Computed values

formula; space group; case; measured; method; result
Cs₂Ba₂AsSb; P4mm; -; -; DFT-r2SCAN; "cell length a 5.852 Å; c 8.674 Å; ρ 4.121 g/cm³; average nearest-neighbour interatomic distance 3.462 Å; mean Ba–neighbor distance (4 nearest neighbors) 3.389 Å"
barium strontium bismuth oxide BaSrBi₄O₁₂; C2/m; +1.6% biaxial strain in the (001) plane; -; DFT-r2SCAN; "cell length a 12.66 Å; b 9.869 Å; c 5.539 Å; ρ 6.771 g/cm³; average nearest-neighbour interatomic distance 2.175 Å; minimum distance from Bi to its nearest neighbors 2.109 Å"
hafnium palladium silicide Hf₃Pd₄Si₄; Immm; Ge substitutional on Si (Ge_{Si}) (next to 6 Hf, 2 Pd and 1 Si), 12.5% Ge; -; DFT-r2SCAN; "cell length a 3.969 Å; b 6.764 Å; c 13.08 Å; average bond length at the dopant site (9 nearest neighbors) 2.753 Å; relative change in volume per atom 0.657 %"
tantalum phosphide TaP; I4₁md; -; a = 3.317, c = 11.33 Å; DFT-r2SCAN; "cell length a 3.319 Å; c 11.44 Å"